[r2SCAN+rVV10] orthorhombic ordered TlI₀.₅Cl₀.₅ (Amm2), (001) in-plane biaxial strain of -0.5% (remark: without LO-TO splitting): highest optical phonon frequency at Γ = 102 cm⁻¹
[PET-OMat-S (machine-learned potential)] trigonal MgCd₂SSe₂ (P3m1) (remark: without LO-TO splitting): highest optical phonon frequency at Γ = 261 cm⁻¹
[PET-OMAD-S (machine-learned potential)] rhombohedral tellurium (Te) (R-3), at 1 gigapascals (remark: without LO-TO splitting): highest optical phonon frequency at Γ = 128 cm⁻¹ [experiment: Te (P3121) at ambient pressure: highest zone-centre phonon = 141.2 cm⁻¹ (powder, Raman)]
[MACE-MPA-0 (machine-learned potential)] tetragonal ScPt₂Cd (P4/mmm) (remark: without LO-TO splitting): highest optical phonon frequency at Γ = 247 cm⁻¹
[rVV10] Zr2I5Br (Amm2) (remark: without LO-TO splitting): highest optical phonon frequency at Γ = 204 cm⁻¹
[r2SCAN+D3(BJ)] orthorhombic TeSe₃O₈ (Ama2), -2% strain applied along the [010] axis (remark: without LO-TO splitting): highest optical phonon frequency at Γ = 910 cm⁻¹
[PBEsol] CsLuSTe (R3m) (remark: without LO-TO splitting): highest optical phonon frequency at Γ = 222 cm⁻¹
[Stillinger-Weber (force field)] CdZn7S6Se2 (P3m1) (remark: without LO-TO splitting): highest optical phonon frequency at Γ = 460 cm⁻¹
[r2SCAN] M'-lutetium tantalate (remark: without LO-TO splitting): highest optical phonon frequency at Γ = 821 cm⁻¹
[BEEF-vdW] cubic Mg₂NiAg (Fm-3m) (remark: without LO-TO splitting): highest optical phonon frequency at Γ = 266 cm⁻¹
[PBEsol] orthorhombic ZrNi₅ (Cmmm) (remark: without LO-TO splitting): highest optical phonon frequency at Γ = 266 cm⁻¹
[r2SCAN+D3(BJ)] monoclinic C₈H₄N₂S₂ (P2₁/c), at 4 gigapascals (remark: without LO-TO splitting): highest optical phonon frequency at Γ = 3252 cm⁻¹
[MACE-MPA-0 (machine-learned potential)] orthorhombic LaZn₂GaAl (Imm2) (remark: without LO-TO splitting): highest optical phonon frequency at Γ = 249 cm⁻¹
[PET-MAD-S 1.6 (machine-learned potential)] tetragonal titanium arsenide (TiAs) (P4/nmm) (remark: doubtful; without LO-TO splitting): highest optical phonon frequency at Γ = 267 cm⁻¹
[PBEsol] PtPdCu6 (P4/mmm) (remark: without LO-TO splitting): highest optical phonon frequency at Γ = 246 cm⁻¹
[r2SCAN] orthorhombic PbGa₂Se₂Te₂ (Cccm) (remark: without LO-TO splitting): highest optical phonon frequency at Γ = 263 cm⁻¹
[MACE-MPA-0 (machine-learned potential)] ZrNbRuC (P63mc) (remark: without LO-TO splitting): highest optical phonon frequency at Γ = 525 cm⁻¹
[r2SCANh] monoclinic La₂(N₃)NF₂ (C2/m) (remark: without LO-TO splitting): highest optical phonon frequency at Γ = 2146 cm⁻¹
[PET-MAD-S 1.6 (machine-learned potential)] AlSb (F-43m), -1% uniaxial strain along [110] (remark: without LO-TO splitting): highest optical phonon frequency at Γ = 307 cm⁻¹ [experiment: unstrained AlSb (F-43m): highest zone-centre phonon = 319 cm⁻¹ (infrared reststrahlen reflectivity)]
[r2SCAN+U] Sr2FeO3Cl (P4/nmm) (remark: without LO-TO splitting): highest optical phonon frequency at Γ = 641 cm⁻¹
[PBEsol] hexagonal RbAlPH (P6₃mc) (remark: without LO-TO splitting): highest optical phonon frequency at Γ = 1662 cm⁻¹
[r2SCAN+U] hexagonal yttrium orthoferrite (P6₃cm) (remark: without LO-TO splitting): highest optical phonon frequency at Γ = 713 cm⁻¹
[r2SCAN] hexagonal SrLa₂Zn₆ (P6/mmm) (remark: has imaginary modes; without LO-TO splitting): highest optical phonon frequency at Γ = 160 cm⁻¹
[r2SCAN] tetragonal SrLa₂Se₂F₄ (I4/mmm) (remark: without LO-TO splitting): highest optical phonon frequency at Γ = 371 cm⁻¹